Na5NbO5 in C2/c, #15 was studied in r²SCAN, where its volume equals 13.9 Å³/atom. As measured, it has a volume of 13.87 Å³/atom (diffraction).

Within GGA-PBEsol, ordered Sn0.6Si0.4 in R3m, #160 is found to have a volume of 28.4 Å³/atom.

Within SevenNet-0 (machine-learned potential), BaScO6I in P312, #149 is found to have a volume of 16.3 Å³/atom.

Within PET-OMAD-S (machine-learned potential), ordered In0.25Ga0.25Al0.5Sb in P222, #16 is found to have a volume of 23.9 Å³/atom.

Within rVV10, C7H9NO2S in P1 (at 1 GPa) (remark: doubtful: the cell isn't fully relaxed) is found to have a volume of 9.0 Å³/atom. Measurements on C7H9NO2S (P1) at ambient pressure find a volume of 10.14 Å³/atom (295 K, diffraction).

Within r²SCAN, CsSe2IO8 in C2/m, #12 is found to have a volume of 18.2 Å³/atom.

Within r2SCAN+rVV10, Y6AuSb2 in P-62m, #189 is found to have a volume of 27.7 Å³/atom.

CoIr3Sb4TeSe3 in R3, #146 was studied in r²SCAN, where its volume equals 20.4 Å³/atom.

Within r²SCAN, K3Y(AsO4)2 in P-3m1, #164 is found to have a volume of 15.9 Å³/atom.

Within r²SCAN, Ta2Nb5Au in I4/mmm, #139 is found to have a volume of 17.8 Å³/atom.

TiTa2Sn in Cmcm, #63 was studied in r²SCAN, where its volume equals 19.2 Å³/atom.

Within r²SCAN, Sc2ZrAl2 in Cmcm, #63 is found to have a volume of 20.2 Å³/atom.

ordered CdMnS0.5Se1.5 in P1, #1 was studied in GGA-PBEsol, where its volume equals 24.8 Å³/atom.

Within r²SCAN, TiMn6Ge6 in P6/mmm is found to have a volume of 13.9 Å³/atom.

LiLa2CuO2S2 in P-4m2 was studied in MACE-MPA-0 (machine-learned potential), where its volume equals 17.2 Å³/atom.

Within GGA-PBEsol, In2AlP2As in Cm is found to have a volume of 24.5 Å³/atom.